DFT results

compound  space group  case  functional  result  observed
TiSiC₂  No. 160  -  GW (G0W0 from PBE)  calculated VBM–CBM gap 1.7 eV  -
Pd₂Ga₃  No. 164  -  r²SCAN  resistivity ρ at 300 K 18 μΩ cm  -
Ca₂VN₃  No. 15  -  r²SCAN  volume per atom 14 Å3/atom  volume 14.09 Å³/atom (293 K, diffraction)
Li₂CuSb  No. 216  uniaxial ε_[111] = +2%, ε_⊥ = 0  PBE0  calculated VBM–CBM gap 1.4 eV  -
NaAlF4  Pnc2  -  r2SCAN, of the electrons alone, at long wavelengths  refractive index n 1.364; birefringence 0.011  -
KPtC3Sb  P-3m1  -  r²SCAN  formation energy -0.2 eV per atom  -
Sr₂ZnN₂  No. 139  (001) biaxial strain, ε = +2.25%  GGA-PBEsol  lowest q = 0 optical phonon frequency ν_opt (minus sign if imaginary) 109.5 cm⁻¹; κ_l,avg (300 K) 4.341 W/(m·K); lattice contribution to the thermal conductivity normal to the c axis at 300 K 3.701 W/(m·K); lattice thermal conductivity parallel to c (300 K) 5.623 W/(m·K); average lattice thermal conductivity of the isotopically pure crystal at 300 K 4.407 W/(m·K)  -
IrSbS  No. 29  temperature: 300  Boltzmann equation in PET-MAD, on a structure that the potential relaxed and DFT didn't  κ_C/(κ_P + κ_C) at 300 K (phonon BTE, ML potential) 0.0 %; MLIP-BTE ratio of four-phonon to total scattering for heat-conducting modes at T = 300 K 3 %; Λ at κ_cum/κ_L = 0.5 (MLP-based phonon BTE, 300 K) 145.9 nm  -
ordered Ba₀.₅Sr₀.₅ThN₂  No. 187  -  r²SCAN  clamped-ion dielectric permittivity ε(∞) 7.41  -
TaNbC2  P4/mmm  -  r²SCAN  length of lattice vector a 3.166 Å; unit-cell edge length c 4.459 Å; volumetric mass density 11.06 g cm⁻³; average nearest-neighbor distance 2.229 Å  -
coloradoite (HgTe)  -  -  r2SCAN+rVV10  negative of the ratio of the real to the imaginary part of the permittivity at 800 nm 0.00  -
L12 MnZn3  Pm-3m  -  r²SCAN  volumetric mass density 7.54 g cm⁻³; E_compound − E_competing phases -23 meV atom⁻¹; cohesion energy 2.01 eV per atom; Fermi-level density of states 0.37 per eV per atom  -
Sr₂Pd₂Ag  No. 71  -  r²SCAN  formation energy -0.6 eV per atom  -
SrGaO(BO3)  R3  -  HSE  calculated min. direct gap 5.35 eV; volumetric mass density 4.65 g cm⁻³; E_compound − E_competing phases 61 meV atom⁻¹  -
Si₃AsP₂Cl₃  No. 157  -  r2SCAN+rVV10  formation energy -0.7 eV per atom  -
Ta₄CoOs₃  No. 229  -  r²SCAN  volumetric mass density 17.95 g cm⁻³; cohesion energy 7.90 eV per atom; Fermi-level density of states 0.87 per eV per atom  -